DFT results

compound, space group, case, method, remark, result, observed
La3 Rh6 Sb2, Im-3m, -, r2SCAN, -, magnetisation μ0M 0.025 T; spin polarization at the Fermi level -1 %, -
Cl4 Cs2 F2 U1, P-1, -, r²SCAN+U, -, net magnetization 0.2 μB/atom, -
Co1 Y2 Zr1, Pnma, -, r2SCAN, -, principal EFG component Vzz at the Y site -5.31 ×10²¹ V/m²; EFG asymmetry parameter η at the Y site 0.66; principal EFG component Vzz at the Zr site -4.20 ×10²¹ V/m²; EFG asymmetry parameter η at the Zr site 0.29; magnitude of CQ(Zr) 17.9 MHz; highest Zr NQR frequency 5.27 MHz, -
SrSn4Se2S3, Imm2, -, r2SCAN, doubtful: the cell and its end members may not have kept one structure, mixing enthalpy with respect to Immm SrSn4Se5 and Immm SrSn4S5 5.459 meV/atom, -
Pd3 Pt1 W2, Pmm2, -, r2SCAN, -, wavelength of the reflectance dip 520 nm; R at the reflectance dip 55 %, -
YbPuGe2O7, C2, -, r²SCAN+U, -, Yb-site μ_spin magnitude (incl. SOC) 0.62 Bohr magnetons; Pu-site μ_spin magnitude (incl. SOC) 4.03 Bohr magnetons; total ms (with SOC) 3.95 μB per formula unit, -
Bi3Te4, R-3m, "sheet, 1 layer", r²SCAN+D3(BJ), -, energy of cleavage 0.3 J m-2, -
NbRh2Pt6, C2/m, -, r2SCAN, -, ΔEf -0.3 eV atom⁻¹, -
marcasite-type RuP2, Pnnm, -, r2SCAN, -, cell volume per atom 15 Å³/atom, volume 14.42 Å³/atom (diffraction)
N1 P3 S3 Sc8, R-3m, -, r2SCAN, -, mean Bader basin volume V_Bader of Sc 12.0 Å^3; mean Bader basin volume V_Bader of P 28.4 Å^3; mean Bader basin volume V_Bader of N 16.4 Å^3; mean Bader basin volume V_Bader of S 26.4 Å^3, -
Y2ScRhGa3Sn2, Amm2, -, r2SCAN, -, ⟨ε2^inter⟩ (800–2500 nm) 20, -
B1 KI(110)/tetragonal CuGaTe2(110) heterojunction, -, -, r²SCAN+rVV10 with HSE06 band edges, -, valence-band edge of KI above that of CuGaTe2 -1.94 eV; conduction-band edge of KI above that of CuGaTe2 1.58 eV, -